First-principles data

We ran r2SCAN on BaNi3 (P63/mmc) and found that its mean atomic volume is 19.2 Å³ per atom.
We ran BEEF-vdW on TiS2 (R-3m, rhombohedral) (at a pressure of 1 GPa) and found that its mean atomic volume is 21.2 Å³ per atom. In experiments on TiS2 (C2/m) at ambient pressure, the volume is 39.12 Å³/atom (diffraction).